DFT results

At the DFT (r2SCAN) level, LaRhPtAl5 (Imm2) shows a Rh–Al nearest-neighbor distance of 2.34 Å, a Pt–Al nearest-neighbor distance of 2.39 Å and a La–Pt nearest-neighbor distance of 3.30 Å.
According to DFT (r2SCAN), Ta3Si (Pnma) has a mean Bader effective charge Q_B of Ta of 0.50 e and a mean Bader effective charge Q_B of Si of -1.51 e.
According to HSEsol, ordered ZnTe0.25S0.75 (Pmn2_1) has a theoretical smallest direct band-gap energy E_g,dir of 2.81 eV, a theoretical band gap with SOC of 2.71 eV, a ρ of 4.74 g/cm^3 and an energy relative to the most stable decomposition products of 34 meV/atom.
According to DFT (r2SCAN), Ca2Pd2AgIn5 (P4/mbm) has a ρλ product along the least favorable axis of 18.3 ×10⁻¹⁶ Ω m².
According to DFT (r2SCAN), ZrCoGa2 (I4mm) has a mean Bader effective charge Q_B of Zr of 1.49 e, a mean Bader effective charge Q_B of Co of -0.87 e and a mean Bader effective charge Q_B of Ga of -0.31 e.
At the DFT (r2SCAN) level, Cu3SiO4 (I-42m) shows an interband imaginary permittivity ε″ at 0.5 eV of 11, an interband imaginary permittivity ε″ at 0.75 eV of 5.1, an interband imaginary permittivity ε″ at 1 eV of 2.2, an interband imaginary permittivity ε″ at 1.25 eV of 2.0 and an interband imaginary permittivity ε″ at 1.5 eV of 1.7.
At the PBEsol+DMFT level, hexagonal CoS shows a highest long-lived on-site d-electron moment in the paramagnetic (PM) phase of 0.275 Bohr magnetons, a largest equal-time local magnetic moment of any d shell of 1.415 Bohr magnetons and a mass enhancement factor of 1.581.
At the MACE-MPA-0 (machine-learned potential) level, Mn substituting for Co in Ti2MoCo (P4/mmm) (1 in every 8 substituted) shows a substitution energy E_sub of 0.4 eV.
At the PET-OMAD-S (machine-learned potential) level, Y2GeAs (Cmcm) shows a minimum optical phonon frequency ω_min at the Γ point (imaginary modes negative) of 55.77 cm^-1.
According to DFT (r2SCAN), Sr2In3Ga5 (P-4m2) has an unscreened intraband plasma energy of 4.43 eV, a smallest principal value of unscreened ħω_p of 2.14 eV, a lowest bulk plasmon energy of 11.94 eV, a plasmonic FOM (−Re ε/Im ε) at 633 nm of 0.10, a fraction of incident sunlight absorbed by an opaque specimen of 36 % and a luminous transmittance T_lum for a 10 nm thin film of 18 %.
According to DFT (r2SCAN), CaCuSb (F-43m) has an average volume per atom of 23 Å^3/atom. Experimentally, CaCuSb (P63/mmc) has a volume of 23.29 Å³/atom (diffraction).
According to DFT (r2SCAN), K6Si2O7 (P21/c) (at 300 K) has a median heat-carrier speed of 2.5 km/s.
At the hybrid DFT (HSE06) level, Al17O21N3 (P1) shows a theoretical smallest direct band-gap energy E_g,dir of 5.89 eV.
At the DFT (r2SCAN) level, CsCdZn3As3 (Pmm2) (remark: without LO-TO splitting) shows a highest optical phonon frequency at Γ of 217 cm^-1.
At the DFT (r2SCAN) level, a (0001)-oriented NaTh2S3 surface (R-3m) (another cut of the same face) shows a surface energy per unit area of 0.7 J m⁻².
According to r2SCAN+rVV10, PbO (P4/nmm) has a clamped-ion dielectric permittivity ε(∞) of 6.11.
At the DFT (r2SCAN) level, Be2TeO (Cmmm) shows a mean Te–neighbor distance (4 nearest neighbors) of 2.434 Å.
At the HSEsol level, the (001) surface of Fe13Si2 (C2/m) (14.0 Å film) shows a net spin moment of 2.4 μB per atom.
At the DFT (r2SCAN) level, La2PdPt3Zn4 (P-4m2) shows a 11 component of the elastic stiffness tensor in Voigt notation of 140 GPa, a 12 component of the elastic stiffness tensor in Voigt notation of 88.5 GPa, a 13 component of the elastic stiffness tensor in Voigt notation of 109 GPa, a 33 component of the elastic stiffness tensor in Voigt notation of 149 GPa, a 44 component of the elastic stiffness tensor in Voigt notation of 27.4 GPa and a 66 component of the elastic stiffness tensor in Voigt notation of 20.3 GPa.
According to hybrid DFT (HSE06), SrPtO3 (Imma) (biaxially strained by -2% in the (100) plane) has an average volume per atom of 12 Å^3/atom.
At the hybrid DFT (HSE06) level, vanadium substituting for Te in a-O66.67Te33.33 (average over sites) (remark: this method failed its lab check; a learned potential made the glass) shows an effective electron–electron correlation energy U (charge state 0) of 0.67 eV.
According to r2SCAN+SOC, CuScTiS4 (Imma) (remark: The undoped crystal's own electrons and holes change the coefficient by 10 μV/K or more up to 10²⁰ per cm³ at 300 K, up to 10²⁰ at 600 K and up to 10²⁰ at 900 K, and the second set's often at heavier doping and lower temperature too. Those values hang on the overlap, and on giving electrons and holes the same relaxation time. r2SCAN can close a real gap. HSE06 gives these bands a gap of 0.34 eV) has an intrinsic electrical conductivity in the a direction divided by the relaxation time at 300 K of 4.5 ×10¹⁸ per Ω m s, an intrinsic electrical conductivity in the a direction divided by the relaxation time at 600 K of 8.1 ×10¹⁸ per Ω m s, an intrinsic electrical conductivity in the a direction divided by the relaxation time at 900 K of 14 ×10¹⁸ per Ω m s, an undoped electrical conductivity over relaxation time along the b axis at 300 K of 2.7 ×10¹⁸ per Ω m s, an undoped electrical conductivity over relaxation time along the b axis at 600 K of 5.6 ×10¹⁸ per Ω m s and an undoped electrical conductivity over relaxation time along the b axis at 900 K of 9.8 ×10¹⁸ per Ω m s.
According to hybrid DFT (HSE06), SrGe2O5 (Pbam) has a lattice contribution to the a-axis thermal conductivity at 300 K (HSE06 + BTE) of 7.56 W/mK, a κ_L along b at 300 K (BTE, HSE06) of 11.64 W/mK, a HSE06 κ_ph(300 K) along the crystallographic c axis from the Peierls–Boltzmann equation of 8.55 W/mK, a cutoff MFP giving half of the total lattice thermal conductivity at 300 K by the BTE with the HSE06 hybrid functional of 74.3 nm, a directionally averaged lattice thermal conductivity κ_L of the isotopically pure crystal at 300 K from the HSE06 phonon BTE of 9.40 W/mK and a fraction of the scattering of heat-carrying phonons arising from four-phonon (4ph) processes in an HSE06 Boltzmann transport calculation at 300 K of 2.8 %.
According to DFT (r2SCAN), LiYbCu2P2 (P-3m1) has an avg. Bader vol. (Li) of 3.1 Å^3, an avg. Bader vol. (Yb) of 14.9 Å^3, an avg. Bader vol. (Cu) of 13.5 Å^3 and an avg. Bader vol. (P) of 21.8 Å^3.
According to DFT (r2SCAN), Zr6CO2N3 (C2/m) has an electric field gradient V_zz at C of -0.39 ×10²¹ V/m² and a C quadrupolar asymmetry parameter η_Q of 0.58.
At the DFT (r2SCAN) level, Cu2HfO4 (P-1) shows a ρ of 8.01 g/cm^3, an energy relative to the most stable decomposition products of 90 meV/atom and an atomisation energy per atom of 5.62 eV/atom.
According to r2SCAN+rVV10, PuBi2 (Cmcm) has an avg. Bader vol. (Pu) of 24.0 Å^3 and an avg. Bader vol. (Bi) of 32.3 Å^3.
At the DFT (r2SCAN) level, Hf2Al3Ge2 (C2/m) shows a CIELAB lightness L* of 79, a CIELAB red-green coordinate a* of 1, a b* coordinate in CIELAB colour space of 0.00 and a CIELAB chroma C* of 1.
According to DFT (r2SCAN), ZrCu3Zn9 (C2/m) has a wavelength of the dip in reflectivity of 430 nm and a reflectivity at the dip wavelength of 51 %.
According to r2SCAN+U, MgMn2Ge4O12 (C2) has a Curie–Weiss θ of 12 K.
At the DFT (PBEsol) level, Ti2Ni (I4/mmm) (biaxially strained by -1.2% in the (001) plane) shows a minimum optical phonon frequency ω_min at the Γ point (imaginary modes negative) of 183.0 cm^-1.
At the hybrid DFT (HSE06) level, Pb substituting for Bi in Bi2MgO4 (C2/m) (remark: further charges may be stable) shows a trap level E_t − E_v (1+/1−) of 0.97 eV and a trap depth E_c − E_t (1+/1−) of 2.26 eV.